DFT results

Co4ZnGa11 intermetallic [P2/m, monoclinic] / r²SCAN / unscreened plasma energy of free electrons 2.22 eV / least unscreened plasma energy over polarisations 1.73 eV / lowest plasmon 14.86 eV / sunlight absorbed by an opaque piece 51 % / daylight through a 10 nm film 20 % / width of hyperbolic range 0.00 eV
platinum silicide Pt3Si [Pnma, orthorhombic] / r2SCAN + SOC (remark: The undoped crystal's own electrons and holes change the coefficient by 10 μV/K or more up to 10²¹ per cm³ at 300 K, up to 10²¹ at 600 K and up to 10²¹ at 900 K, and the second set's often at heavier doping and lower temperature too. Those values hang on the overlap, and on giving electrons and holes the same relaxation time) / undoped conductivity over relaxation time (300 K) 100 ×10¹⁸ per Ω m s / undoped conductivity over relaxation time (600 K) 110 ×10¹⁸ per Ω m s / undoped conductivity over relaxation time (900 K) 120 ×10¹⁸ per Ω m s
indium monosulfide [Pnnm, orthorhombic], -0.5% (001) biaxial strain / PBEsol+D3 / computed smallest direct gap 1.624 eV; vs expt.: unstrained InS (orthorhombic, Pnnm): smallest direct gap = 2.58 eV (single crystal, 10 K, optical absorption)
HfRb2TeS2 [Cmcm, orthorhombic] / r2SCAN+rVV10 / distance to the next valence band 0.22 eV
francium magnesium cobalt fluoride FrMgCoF6 [Imma, orthorhombic] / HSE06 / computed band gap 4.2 eV
TiMnCoRh intermetallic [F-43m, cubic] / r²SCAN / electrons per atom (filled shells, Ti 3d) 2.8 / band centre from the Fermi level (filled shells, Ti 3d) -2.62 eV / electrons per atom (filled shells, Mn 3d) 5.6 / band centre from the Fermi level (filled shells, Mn 3d) -2.83 eV / electrons per atom (filled shells, Co 3d) 7.8 / band centre from the Fermi level (filled shells, Co 3d) -2.26 eV
V3In2Sn5 intermetallic [Amm2, orthorhombic], spin polarisation off / r²SCAN / density 6.59 g/cm³ / cohesive energy 3.52 eV/atom / states at Fermi level 0.457 per eV per atom
Nb4MnRu5 intermetallic [C2/m, monoclinic] / r2SCAN + SOC / magnetic anisotropy constant 0.30 MJ/m³ / magnetic anisotropy energy 0.29 meV per magnetic atom / magnetic anisotropy field 3.5 T / magnetic hardness parameter 2.90 / bound on the energy product 9 kJ/m³ / spin magnetisation 0.21 T
τ1-Al3Fe3Si2 / r²SCAN / elastic constant (C11) 261 GPa / elastic constant (C12) 100 GPa / elastic constant (C13) 72.7 GPa / elastic constant (C22) 271 GPa / elastic constant (C23) 81.8 GPa / elastic constant (C33) 305 GPa
Ti3Ni4Bi4 intermetallic [I-42m, tetragonal] / r²SCAN / hole mass (in the ab plane) 0.63 m_e / hole mass (along c) 28 m_e
potassium strontium hexanitrocuprate(II) [Fmmm, orthorhombic] / HSE06 / computed least direct gap 2.86 eV
CrB-type GaLu / r²SCAN / unscreened plasma energy of free electrons 3.76 eV / least unscreened plasma energy over polarisations 3.14 eV / lowest plasmon 14.19 eV / sunlight absorbed by an opaque piece 48 % / daylight through a 10 nm film 31 % / width of hyperbolic range 0.00 eV
SrVO6P [P2_1/c, monoclinic], 300 K / r²SCAN / frequency below which heat is carried (50%) 51 cm-1 / frequency below which heat is carried (90%) 171 cm-1
Ti9In2Ga [P4/mmm] / r²SCAN / resistivity times mean free path along worst axis 24.1 ×10⁻¹⁶ Ω m² / spin polarisation of current 13 %
strontium selenide [Pm-3m, cubic], cell parameters taken from BaSe / r²SCAN / hole mass (harmonic mean over directions) 0.428 m_e
uranium palladium silicide UPd2Si2 [I4/mmm, tetragonal] / r²SCAN / formation energy -0.7 eV/atom
RbHI [C2/m, monoclinic] / r2SCAN+rVV10 shifted to the HSE06 gap / refractive index at long wavelengths 1.63 / electronic permittivity 2.65 / refractive index at 589 nm 1.66 / birefringence at long wavelengths 0.032 / birefringence at 589 nm 0.034 / Abbe number 28
zirconium indium selenide Zr5In3Se [P6_3/mcm, hexagonal] / r²SCAN / field gradient Vzz (In) 7.71 ×10²¹ V/m² / field gradient's asymmetry (In) 0.40 / quadrupole coupling size (In) 144 MHz / highest NQR line (In) 23.7 MHz / field gradient Vzz (Se) -7.44 ×10²¹ V/m² / field gradient's asymmetry (Se) 0.00
C11H16Cl2N2O2Zn [P-1, triclinic] / r2SCAN+rVV10 / mean Bader charge (N) -1.22 e / mean Bader charge (H) 0.15 e / mean Bader charge (Zn) 1.22 e / mean Bader charge (C) 0.24 e / mean Bader charge (O) -1.21 e / mean Bader charge (Cl) -0.69 e
PrEr3S6 [P21/m] / r²SCAN / energy of the cheapest swap of two unlike atoms 0.54 eV
LaMn6Al6 intermetallic [Imm2, orthorhombic] / r²SCAN / bulk modulus 80 GPa
Co3Ga intermetallic [Cmcm, orthorhombic], cell parameters taken from Co3Si / HSE06 (remark: doubtful: it relaxed to a cell whose proportions differ from the given one's by over 8%) / computed band gap 0.0 eV
AgCuAl3 intermetallic [I4mm, tetragonal] / SCAN (remark: doubtful) / density of states within about 0.4 eV of the Fermi level 0.321 states/eV per atom
thorium osmium germanide ThOs2Ge2 [I4/mmm, tetragonal] / PBEsol / volume 18 Å³/atom
GeTaWS7 [Pmc2_1, orthorhombic] / r2SCAN+rVV10 / largest atomic moment 0.32 μB / magnetisation 0.00 T / size of the spin polarisation at Fermi level 5 % / lead of parallel spins over the best other order -28 meV per magnetic atom
C10H15Cl2CrO [P-1, triclinic] / HSE06 / computed least direct gap 2.68 eV
copper gallium tin sulfide CuGaSnS4 [I-4, tetragonal] / r2SCAN+rVV10 / lattice thermal conductivity along a at 300 K by the Boltzmann equation in r2SCAN 8.73 W/(m K) / lattice thermal conductivity along b at 300 K by the Boltzmann equation in r2SCAN 8.73 W/(m K) / lattice thermal conductivity along c at 300 K by the Boltzmann equation in r2SCAN 11.48 W/(m K) / free path beyond which half of the heat is carried at 300 K by the Boltzmann equation in r2SCAN 129.1 nm / mean lattice thermal conductivity with one isotope of each element at 300 K by the Boltzmann equation in r2SCAN 9.91 W/(m K) / share of the heat-carrying phonons' scattering that is by four-phonon collisions at 300 K by the Boltzmann equation in r2SCAN 16.5 %
Sr6Ag5Ga intermetallic [Immm, orthorhombic] / r²SCAN / absorption of a small sphere in water (400 to 700 nm) 34 μm²/μm³ / absorption of a small sphere in water (700 to 1350 nm) 10 μm²/μm³
lithium silver rhodium chloride Li2AgRhCl6 [R3, rhombohedral] / r²SCAN / mean electron effective mass 2.30 m_e
glassy 60Al2O3-40B2O3 (mol%) / r2SCAN+rVV10 (remark: a learned potential made the glass) / Cahill-Pohl minimum thermal conductivity at 300 K 1.3 W/(m K) / Cahill-Pohl minimum thermal conductivity at high temperature 1.7 W/(m K) / longitudinal speed of sound 6.98 km/s / transverse speed of sound 3.93 km/s
glassy Sb48Se52 / r2SCAN+rVV10 (remark: a learned potential made the glass; this method failed its lab check; its conductivities tend to be low) / Allen-Feldman thermal conductivity at 300 K 0.170 W/(m K) / thermal diffusivity at 300 K 0.131 mm²/s
C14H28CdN2O12S2 [P-1, triclinic] / r2SCAN+rVV10 / field gradient Vzz (S) 1.51 ×10²¹ V/m² / field gradient's asymmetry (S) 0.94 / quadrupole coupling size (S) 2.54 MHz / highest NQR line (S) 1.44 MHz